First-principles data

When NiCoIr2O6 in Pmn21, orthorhombic is calculated with r2SCAN+U, the volume per atom is 10.4 Å³ per atom. When AlHf15N8 in Imm2, orthorhombic is calculated with r2SCAN, the volume per atom is 15.2 Å³ per atom. We ran r2SCAN on CaRhSi2 in Pnma and found that its volume per atom is 17.9 Å³ per atom. When Ho3Th2Pa3O16 in Im-3m, cubic is calculated with HSE06, the volume per atom is 13.2 Å³ per atom. We ran r2SCAN+rVV10 on MgZn2TeSe2 in Cmc21, orthorhombic and found that its volume per atom is 25.6 Å³ per atom. We ran r2SCAN on Ba6Sr3Ir in Cmcm, orthorhombic and found that its volume per atom is 57.3 Å³ per atom. When CaSeO3 in P21/c is calculated with r2SCAN+rVV10, the volume per atom is 16.2 Å³ per atom. We ran SCAN+rVV10 on Au2In2BiSb in P-4m2, tetragonal ((001) biaxial strain, ε = +2%) and found that its volume per atom is 25.2 Å³ per atom. We ran r2SCAN+D4+SOC on Fr2ZnCdAs2 in P-6m2, hexagonal ((0001) biaxial strain, ε = +1.5%) and found that its volume per atom is 34.5 Å³ per atom. We ran r2SCAN on Hf2Co2PdAl5 in P4/mbm and found that its volume per atom is 15.1 Å³ per atom. We ran PET-OMat-S (machine-learned potential) on Ti2RuZn in P4/mmm, tetragonal and found that its volume per atom is 15.1 Å³ per atom. When Y3N in P63/mmc is calculated with r2SCAN, the volume per atom is 24.1 Å³ per atom. We ran r2SCAN on BaSnF6 in Fm-3m, cubic and found that its volume per atom is 23.7 Å³ per atom. We ran PBEsol on B4N3P in Cm, monoclinic and found that its volume per atom is 7.2 Å³ per atom. We ran r2SCAN on NaScTi2O6 in R3, rhombohedral and found that its volume per atom is 10.9 Å³ per atom. When BaMn2NP in Cmcm (at 2.5 GPa) is calculated with MACE-MPA-0 (machine-learned potential) (remark: not the ground state), the volume per atom is 15.3 Å³ per atom. We ran HSE06+D3 on ordered ZrSe1.5Te0.5 in C2/m, monoclinic and found that its volume per atom is 27.5 Å³ per atom. We ran r2SCAN+rVV10 on Cs2Sb3Te6 in C2/m, monoclinic and found that its volume per atom is 37.5 Å³ per atom. We ran r2SCAN on BaLa2MgCo in P4/mmm, tetragonal and found that its volume per atom is 32.0 Å³ per atom. We ran PBEsol on TbVO4 in I41/amd, tetragonal and found that its volume per atom is 13.3 Å³ per atom. In experiments on it, the volume is 13.44 Å³/atom (diffraction). When C6H6F8O6 in C2/c, monoclinic (at a pressure of 2 GPa) is calculated with PET-OMat-S+D3(BJ) (machine-learned potential) (remark: doubtful: it relaxed to a cell whose proportions differ from the given one's by over 8%), the volume per atom is 9.5 Å³ per atom. When C6H6F8O6 (C2/c) at ambient pressure is measured, the volume is 11.06 Å³/atom (293 K, diffraction). When ordered YMg0.8Zn0.2 in P4/mmm, tetragonal is calculated with r2SCAN, the volume per atom is 26.6 Å³ per atom. We ran PET-OMAD-S (machine-learned potential) on BSi2P in I-42d, tetragonal and found that its volume per atom is 15.0 Å³ per atom. We ran r2SCAN+U+rVV10 on YBiCoO6 in Pna21, orthorhombic and found that its volume per atom is 11.7 Å³ per atom.